* Ti2Sn in P63/mmc, +1.5% biaxial strain in the (0001) plane: DFT-LDA volume 17.5 Å³/atom; vs experimental value: unstrained Ti2Sn (P63/mmc): volume = 17.81 Å³/atom (diffraction)
* NaV2Br6 in C2/m: r2SCAN+U+rVV10 volume 26.8 Å³/atom
* potassium hexabromostannate(IV) in P4/mnc: r2SCAN+rVV10 volume 31.8 Å³/atom
* Na2ScPuS4 in P2/m: r2SCAN meta-GGA volume 22.0 Å³/atom
* cubic LaAlO3 in Pm-3m: HSE06 hybrid DFT volume 10.8 Å³/atom; vs experimental value: volume = 11.08 Å³/atom (diffraction)
* Nb3Co2PdSi3 in P3m1: r2SCAN meta-GGA volume 15.9 Å³/atom
* Li7NbO6 in R3, +1% (11-20) biaxial strain: DFT (PBEsol) volume 9.3 Å³/atom
* Pd4Pt2Ge3 in Amm2: HISS+SOC volume 14.9 Å³/atom
* Nb2TiSiC4 in P3m1, under uniaxial strain of +1.6% in the [11-20] direction: MS1 volume 13.0 Å³/atom
* Ac4Ir6O19 in I23: r2SCAN meta-GGA volume 13.4 Å³/atom
* CaSm2FeS5 in I4/mcm: r2SCAN meta-GGA volume 21.6 Å³/atom
* orthorhombic distrontium germanide in Pnma: r2SCAN meta-GGA volume 33.6 Å³/atom; vs experimental value: volume = 33.67 Å³/atom (diffraction)